Simulation summary

[r2SCAN+D4] ZrTe3 in #11: average volume per atom = 29.9 Å³ per atom [expt.: volume 28.95 Å³/atom (293 K, diffraction)]
[r2SCAN] SrGa4Sn4 in P42/nmc: Sr-site Vzz = 2.45 ×10²¹ V/m², ηQ(Sr) = 0.00, Sr quadrupolar coupling constant CQ (absolute value) = 18.1 MHz, frequency of the uppermost Sr NQR line = 3.01 MHz, Ga-site Vzz = 3.20 ×10²¹ V/m², ηQ(Ga) = 0.84